r²SCAN+rVV10 run on Re2OBr4Cl2 (C2/m, monoclinic) finished: density = 6.02 g/cm³, cohesive energy = 3.72 eV/atom
DFT-HSE06 run on CsRb2LuF6 (Fm-3m, cubic) finished: calculated band gap = 7.0 eV
DFT-r2SCAN run on Cu3Se2S (Amm2, orthorhombic) finished: lowest plasma frequency of any direction = 1.56 eV, highest plasma frequency of any direction = 3.81 eV, root-mean-square Fermi velocity = 4.72 10⁵ m/s, resistivity times mean free path = 23.8 10⁻¹⁶ Ω m², resistivity times mean free path, along the best axis = 16.2 10⁻¹⁶ Ω m², resistivity times mean free path, along the worst axis = 90.8 10⁻¹⁶ Ω m²
r²SCAN+D4 run on PIBr2 (Pnma) finished: density = 3.73 g/cm³, energy above competing phases = 7 meV/atom
DFT-r2SCAN run on NbCuB4 (R-3m, rhombohedral) finished: density = 5.77 g/cm³, cohesive energy = 6.10 eV/atom, states at Fermi level = 0.057 per eV per atom
DFT-r2SCAN run on CsCu2S2 (I4/mmm, tetragonal) finished: density = 4.96 g/cm³, energy above competing phases = -8 meV/atom, states at Fermi level = 0.62 per eV per atom
DFT-PBE run on GaAl3N4 (I-42m), -4.5% biaxial strain in the (100) plane finished: calculated smallest direct gap = 3.168 eV [observed: Al0.75Ga0.25N (alloy, wurtzite, P63mc): band gap = 5.25 eV (film, 300 K, deep-UV photoluminescence)]
PET-OMat-S (machine-learned potential) run on Sn2SiO4 (Fd-3m, cubic) finished: longitudinal speed of sound in a polycrystal = 5.298 km/s, transverse speed of sound in a polycrystal = 2.126 km/s, elastic Debye temperature = 295.6 K
DFT-HSE06 run on AlGeTe (R-3m, rhombohedral) finished: calculated band gap = 1.3 eV
DFT-r2SCAN run on AgHg2AsBr2 (P21) finished: formation energy = -0.3 eV per atom
r²SCAN+rVV10 run on RaRuCl6 (R-3m, rhombohedral) finished: density = 4.35 g/cm³, energy above competing phases = 15 meV/atom, cohesive energy = 3.62 eV/atom
DFT-PBEsol run on rosiaite-type SrSb2O6 finished: lattice constant a = 5.304 Å, lattice constant c = 5.378 Å, density = 5.412 g/cm³, mean distance to the nearest neighbour = 2.066 Å [observed: a = 5.272, c = 5.366 Å (294 K, diffraction)]
DFT-HSE06 run on fergusonite YNbO4 (C2/c, monoclinic) finished: net magnetic moment = 0.0 μB per atom
HSE06@PBE run on HgCd2S3 (P3m1, trigonal), lattice fixed to that of HgZn2S3 finished: calculated smallest direct gap = 1.648 eV
DFT-HSE06 run on wulfenite (PbMoO4) (I41/a) finished: calculated least direct gap = 3.88 eV
DFT-r2SCAN run on LiSc2Cd4Al (P4/mmm, tetragonal) finished: phonon-limited resistivity at 300 K along the best direction in r2SCAN = 14.24 μΩ cm, ratio of the highest to the lowest resistivity by direction in r2SCAN = 1.21, phonon-limited resistivity at 77 K by Ziman's formula in r2SCAN = 2.99 μΩ cm, rise of the phonon-limited resistivity with temperature at 300 K in r2SCAN = 0.355 % per K, Drude lifetime of the electrons at 300 K in r2SCAN = 13.8 fs, plasma energy in r2SCAN = 4.69 eV
DFT-r2SCAN run on Th4OsAs3 (P4/nmm, tetragonal) finished: formation energy = -1.2 eV per atom
DFT-r2SCAN run on LaCuO3 (Pm-3m, cubic) finished: density = 7.34 g/cm³, cohesive energy = 5.52 eV/atom
DFT-r2SCAN run on TiVP2 (Pnnm) finished: spin polarisation of a current along its best direction = 0.0 %, largest altermagnetic splitting = 0.00 eV, mean altermagnetic splitting = 0.000 eV, lead of the best altermagnetic order over the best other = -102.4 meV per magnetic atom
DFT-r2SCAN run on MgIr4Al3 (P4/mmm, tetragonal) finished: phonon-limited resistivity at 300 K along the best direction in r2SCAN = 1.57 μΩ cm
DFT-r2SCAN run on PmTiSbO6 (P312, trigonal) finished: volume = 13 Å³ per atom
PET-OMAD-S (machine-learned potential) run on LuTl3 (Pm-3m, cubic) finished: lowest optical phonon at the zone centre (negative if imaginary) = 54.88 cm⁻¹
r²SCAN+U run on CsNiO2 (Fd-3m, cubic) finished: volume = 18 Å³ per atom
r²SCAN+rVV10 run on clinoenstatite-type MgGeO3 finished: density = 4.47 g/cm³, energy above competing phases = 3 meV/atom, cohesive energy = 5.29 eV/atom [observed: MgGeO3 (ilmenite, R-3): density = 4.97 g/cm³]